First-principles data

Task: estimate the r2SCAN+rVV10 result for LiGa(NH2)4 (P21/c).
Answer: electron band mass 0.47 mₑ

Task: estimate the r²SCAN result for RbMgAgTe2 (I-4m2).
Answer: lowest Γ-point phonon frequency excluding acoustic modes (imaginary reported as negative) 44.49 cm^-1, lattice thermal conductivity at 300 K, averaged over x, y and z 0.646 W m-1 K-1, κ_lat ⊥ c at 300 K 0.791 W m-1 K-1, c-axis component of the lattice thermal conductivity tensor at 300 K 0.356 W m-1 K-1 and mean κ_lat of the monoisotopic crystal at T = 300 K 0.654 W m-1 K-1

Q: What does r2SCAN+rVV10 give for Tl2CaCeS4 (P2/m)?
A: The E above hull is 30 meV per atom, the E_coh per atom is 4.50 eV/atom, the theoretical density is 5.63 g/cm³ and the formation energy with SOC is -1.513 eV/atom.

Task: estimate the r²SCAN result for WCu7 (I4/mmm).
Answer: V/N 12 Å3/atom

Q: What does r2SCAN+rVV10 give for BiRhS2 (P3m1)?
A: The E_exf per unit area is 65.8 meV/Å², the E_exf is 175 meV per atom, the exfoliation energy from a more stable stacking is 69.7 meV/Å², the monolayer density of states at the Fermi level is 0.16 per eV per atom and the ΔV_vac across the monolayer is 3.20 eV.

Task: estimate the GGA-PBEsol result for tetragonal Ge2N2O (I4/mmm, #139).
Answer: V/N 13 Å3/atom
In the lab, Ge2N2O (Cmc21) shows a volume of 13.68 Å³/atom (diffraction).

Task: estimate the HSE result for Hf6PtAl2 (P-62m) (-2% biaxial strain in the (11-20) plane).
Answer: DOS near E_F (about ±0.2 eV) 0.549 states/eV per atom, E_strain 11.96 meV per atom and mean in-plane stress (negative in compression) -4.898 GPa

Q: What does r²SCAN give for orthorhombic manganese iron aluminum boride (MnFeAlB2) (Amm2, #38)?
A: The plasma frequency ω_p is 2.47 eV, the √⟨v_F²⟩ is 3.00 ×10⁵ m/s, the resistivity–mean free path product (ρλ) is 25.7 ×10⁻¹⁶ Ω m², the ω_p,min is 2.05 eV, the ω_p,max is 2.80 eV and the resistivity × MFP along the best axis is 20.3 ×10⁻¹⁶ Ω m².

Q: What does r2SCAN+rVV10 give for monoclinic sodium lithium tin selenide (NaLiSnSe2) (C2/m, #12)?
A: The hole mass 2° off [10−1] is 1.5 mₑ, the hole effective mass at 25° from the normal to the ab plane is 2.0 mₑ and the m*_h,b is 2.5 mₑ.

Q: What does r2SCAN+rVV10 give for CuHg2AlSe4 (I-4)?
A: The average Bader volume of Cu is 15.2 Å³, the average Bader volume of Hg is 26.2 Å³, the average Bader volume of Al is 6.5 Å³ and the average Bader volume of Se is 31.1 Å³.

Q: What does r²SCAN give for MgSc(CN2)N (R3m)?
A: The formation energy per atom is -1.2 eV/atom.

Task: estimate the r2SCAN+U result for monoclinic CuTi(PO4)2 (P21/m, #11).
Answer: E above hull 24 meV per atom and theoretical density 3.57 g/cm³